Compound; Space group; System; Functional; Entropy at 298.15 K [J/(mol K)]; lab value
bromellite (beryllium monoxide) (BeO); -; -; DFT-PBE; 14.428; standard entropy 14 J/(mol K) (298.15 K, evaluated compilation)
Ga3NP2; P3m1, No. 156; -; PET-OMAD-S (machine-learned potential); 150.60; -
InAl2N3; P3m1, No. 156; -; PET-OMAD-S (machine-learned potential); 89.28; -
NaInSe2; R-3m; -; DFT-PBEsol; 159.32; -
beta-cristobalite SiO2; I-42d; -; PET-OMAD-S (machine-learned potential); 43.38; SiO2 (phase not stated): standard entropy 41.84 J/(mol K) (298 K)
rutile magnesium difluoride (MgF2); P42/mnm, No. 136; -; DFT-PBEsol; 57.66; standard entropy 57.24 J/(mol K) (sellaite, 298 K)
Ru2MoNi; P-6m2, No. 187; -; PET-OMAD-S (machine-learned potential); 125.28; -
RbLiS; P4/nmm, No. 129; -; PET-OMAD-S (machine-learned potential); 98.49; -
CaSr2Bi2; P-3m1, No. 164; -; DFT-PBEsol; 242.55; -
molybdenum diboride (MoB2); P63/mmc, No. 194; -; PET-OMAD-S (machine-learned potential); 36.63; -
O3-NaTiO2; R-3m, No. 166; -; DFT-PBEsol; 79.32; -
NiAs-type rhodium monotelluride (RhTe); -; -; DFT-PBEsol; 80.44; -
SrZn2As2; P-3m1, No. 164; -; DFT-PBEsol; 187.40; -
AlB2-type TaB2; P6/mmm; -; DFT-PBEsol; 47.43; standard entropy 44.4 J/(mol K) (298 K)
Sr2PI; R-3m, No. 166; -; PET-OMAD-S (machine-learned potential); 170.36; -
SrGaSnH; P3m1, No. 156; -; PET-OMAD-S (machine-learned potential); 129.20; -
Cs2PtC2; P-3m1; -; DFT-PBEsol; 201.15; -
In2GaN3; P-3m1, No. 164; -; DFT-PBEsol; 142.02; -
Ca2As; I4/mmm; -; DFT-PBEsol; 110.04; -
Ga2AlSb3; P3m1; -; DFT-PBEsol; 222.06; -
alpha-ditantalum carbide (Ta2C); -; pressure: 6 GPa; DFT-PBEsol; 70.44; Ta2C (hexagonal, P-3m1) at ambient pressure: standard entropy 83.7 J/(mol K) (298 K)
2H-silver gallate (AgGaO2); P63/mmc, No. 194; -; DFT-PBEsol; 90.16; -
LiYS2; R-3m, No. 166; -; PET-OMAD-S (machine-learned potential); 114.28; -
elemental ruthenium (Ru); -; pressure: 1.5 GPa; DFT-PBEsol; 27.27; Ru (P63/mmc) at ambient pressure: standard entropy 29 J/(mol K) (298 K)
ordered Cd0.5Mg0.5S; P3m1, No. 156; -; DFT-PBEsol; 62.70; -
ordered Mg0.5Cd0.5Te; P3m1, No. 156; -; DFT-PBEsol; 86.96; -
tetragonal potassium acid fluoride (KHF2); -; -; DFT-PBEsol; 102.56; standard entropy 104.2 J/(mol K) (tetragonal, 298 K)
GaAl2N3; P3m1; -; PET-OMAD-S (machine-learned potential); 75.96; -
ordered Ga0.75Al0.25P; P3m1, No. 156; -; DFT-PBEsol; 50.46; -
xenotime YPO4; I41/amd; -; PET-OMAD-S (machine-learned potential); 94.68; standard entropy 93.84 J/(mol K) (298.15 K, experimental value quoted from Gavrichev et al. 2010)
AlB2-type niobium diboride (NbB2); P6/mmm, No. 191; pressure: 8 GPa; PET-OMAD-S (machine-learned potential); 38.70; NbB2 (P6/mmm) at ambient pressure: standard entropy 37.7 J/(mol K) (298 K)
AlBP2; R3m; -; DFT-PBEsol; 65.44; -